Calculated properties

According to DFT-r2SCAN, hexagonal NaNbO2 in P-6m2, No. 187 has an atomic volume of 11 Å³/atom. Experimentally, NaNbO2 (P63/mmc) has a volume of 11.01 Å³/atom (diffraction).
According to r2SCAN+D3(BJ), 4Hb-TaS2 in P63/mmc (+3% uniaxial strain along [1-100]) has an atomic volume of 20 Å³/atom. Measurements on unstrained TaS2 (Fmm2) find a volume of 35.06 Å³/atom (diffraction).
At the PBEsol+D3(BJ) level, Sr3SSe2 in P-3m1 (at 2 GPa) shows an atomic volume of 27 Å³/atom.
At the r2SCAN+D3(BJ) level, SnZrBr6 in C2/m shows an atomic volume of 33 Å³/atom.
According to r2SCAN+rVV10, HgMo3Se6 in P-6m2 has an atomic volume of 21 Å³/atom.
According to r2SCAN+rVV10, tetragonal NiAg2Si in I4/mmm, No. 139 has an atomic volume of 14 Å³/atom.
According to DFT-r2SCAN, tetragonal TiCr5Ga2 in P-4m2, No. 115 has an atomic volume of 14 Å³/atom.
At the r2SCAN+rVV10 level, tetragonal Sm2O2Te in I4/mmm, No. 139 shows an atomic volume of 20 Å³/atom. Experiment gives it a volume of 20.23 Å³/atom (diffraction).
According to DFT-PBEsol, orthorhombic La4SeS3F4 in Fmm2, No. 42 has an atomic volume of 20 Å³/atom.
According to DFT-r2SCAN, tetragonal Hf4AgIn3 in I4/mmm, No. 139 (biaxially strained by +3% in the (100) plane) has an atomic volume of 21 Å³/atom.
According to DFT-r2SCAN, orthorhombic BaScZn4 in Pmmm, No. 47 has an atomic volume of 22 Å³/atom.
At the OFR2 level, orthorhombic ScCrB4 in Cmmm, No. 65 shows an atomic volume of 9 Å³/atom.
At the DFT-r2SCAN level, monoclinic Ba2Y2Zn8O13 in Cm, No. 8 shows an atomic volume of 14 Å³/atom.
According to DFT-HSE06, monoclinic SrCa2Zr3N6 in C2/m, No. 12 has an atomic volume of 14 Å³/atom.
At the PET-OMAD-S (machine-learned potential) level, orthorhombic BaCa2S3 in Immm, No. 71 shows an atomic volume of 27 Å³/atom.
At the rev-vdW-DF2 level, tetragonal LaRu2SiAs in I4mm, No. 107 (under 2 GPa pressure) shows an atomic volume of 18 Å³/atom.
According to DFT-r2SCAN, cubic ordered Ga0.25Al0.75As in P-43m, No. 215 has an atomic volume of 23 Å³/atom.
According to DFT-r2SCAN, monoclinic Sr2Pt2Al3 in C2/m, No. 12 has an atomic volume of 22 Å³/atom.
According to DFT-PBEsol, MgRhZn in I4mm has an atomic volume of 15 Å³/atom.
According to DFT-r2SCAN, cubic BaZn3As3 in Pm-3n, No. 223 has an atomic volume of 24 Å³/atom.
According to DFT-r2SCAN, Gd2Zn6Ge3 in P-62m has an atomic volume of 18 Å³/atom. Experimentally, it has a volume of 18.29 Å³/atom (diffraction).
At the PET-MAD-S 1.6 (machine-learned potential) level, Y5HfZn6 in Immm shows an atomic volume of 22 Å³/atom.
At the DFT-r2SCAN level, YTlB2O6 in R-3 shows an atomic volume of 12 Å³/atom.
At the r2SCAN+SOC level, Au3In in Pmmn (+1.5% biaxial strain in the (001) plane) shows an atomic volume of 18 Å³/atom. In experiments on unstrained Au3In (Pmmn), the volume is 17.98 Å³/atom (diffraction).
At the DFT-r2SCAN level, trigonal LaPtAlO6 in P312, No. 149 (biaxially strained by -3% in the (10-10) plane) shows an atomic volume of 13 Å³/atom.
At the DFT-HSE06 level, YMnNiGe2 in F222 (remark: doubtful) shows an atomic volume of 17 Å³/atom.
According to DFT (LDA), NiAs-type TiAs in P63/mmc has an atomic volume of 17 Å³/atom.
According to TM, Ca2YS3 in P-3m1 has an atomic volume of 22 Å³/atom.
According to DFT-PBEsol, cubic Ti6NiPt in F4_132, No. 210 ((2+2) SL) has an atomic volume of 15 Å³/atom.
At the rMS-RPBEl level, tetragonal Sn3Te in P4/mmm, No. 123 shows an atomic volume of 30 Å³/atom.
At the r2SCAN+rVV10 level, monoclinic TlAgAcCl5 in C2/c, No. 15 shows an atomic volume of 31 Å³/atom.
According to DFT (LDA), orthorhombic NbPd2 in Immm, No. 71 has an atomic volume of 15 Å³/atom.